{"formula": "Sc₁₁Pd₄Au₉", "sg": "No. 65", "xc": "DFT-r2SCAN", "calculated bandgap [eV]": 0.00}
{"formula": "La2Ni4SnSb3", "sg": "P-4m2", "case": "121Sb Mössbauer spectrum", "xc": "DFT-r2SCAN", "average Mössbauer isomer shift (IS) referenced to InSb [mm/s]": 1.83}
{"formula": "InI", "sg": "No. 63", "observed": "formation enthalpy = -116.3 kJ/mol (298 K)", "xc": "r2SCAN+rVV10", "ΔEf [eV/atom]": -0.52}
{"formula": "stannite-type Cu₂HgGeS₄", "case": "+2% equibiaxial strain in (100)", "observed": "unstrained Cu2HgGeS4 (high-temperature orthorhombic, Pmn21): band gap = 1.6 eV", "xc": "DFT-PBEsol", "calculated bandgap [eV]": 0.00}
{"formula": "TiOCl", "sg": "Pmmn", "observed": "bulk modulus = 31 GPa (orthorhombic layered oxyhalide, ambient-pressure phase, 300 K, synchrotron x-ray powder diffraction)", "xc": "optB88-vdW", "incompressibility [GPa]": 42}
{"formula": "tetragonal Pb₂ZrTiO₆(110) [perovskite (100)]/cubic SiGe(110) interface", "xc": "r2SCAN+rVV10 with HSE06 band edges", "valence band offset of Pb₂ZrTiO₆ with respect to SiGe [eV]": -2.77}
{"formula": "CuSeO₃", "sg": "No. 14", "case": "300 K", "xc": "r2SCAN+rVV10", "cutoff frequency for 50% of the phonon heat transport [cm^-1]": 49, "cutoff frequency for 90% of the phonon heat transport [cm^-1]": 153}
{"formula": "Hf₃V₂S₁₀", "sg": "No. 12", "case": "nanosheet, 1 ML", "xc": "r2SCAN+D3(BJ)", "energy of cleavage [J/m^2]": 0.37}